As measured, SrS (Fm-3m) at ambient pressure has a = 6.024 Å (powder, X-ray diffraction) and a density of 3.64 g/cm³ (pycnometry).
Task: estimate the DFT (PBEsol) result for NaCl-type SrS (at a pressure of 1 GPa).
Answer: a-axis lattice constant 5.941 angstrom, density ρ 3.792 g/cm³, average nearest-neighbor distance 2.970 angstrom, shortest Sr nearest-neighbour distance 2.970 angstrom, longest Sr bond length in the first coordination shell 2.970 angstrom and ΔV/V -1.791 %

Task: estimate the DFT (PBEsol) result for Sc2InN3 (P-3m1).
Answer: a-axis lattice constant 3.217 angstrom, cell length c 7.766 angstrom, density ρ 5.889 g/cm³ and average nearest-neighbor distance 2.246 angstrom

Task: estimate the DFT (PBEsol) result for a silicon dopant on an aluminum site in rhombohedral GaAlO<sub>3</sub> (R3c) (1/8 substitution).
Answer: a-axis lattice constant 4.906 angstrom, cell length c 13.21 angstrom, average of the 6 shortest interatomic distances from the doping site 1.831 angstrom and lattice volume change on a per-atom basis 0.729 %

Q: What does DFT (PBEsol) give for a tantalum dopant on a titanium site (site 2 of 2) in orthorhombic ordered Hf<sub>0.25</sub>Ti<sub>0.75</sub>O<sub>2</sub> (Immm) (1/9 substitution)?
A: The a-axis lattice constant is 6.055 angstrom, the b-axis lattice constant is 6.591 angstrom, the cell length c is 6.609 angstrom, the average of the 6 shortest interatomic distances from the doping site is 1.986 angstrom and the lattice volume change on a per-atom basis is 1.305 %.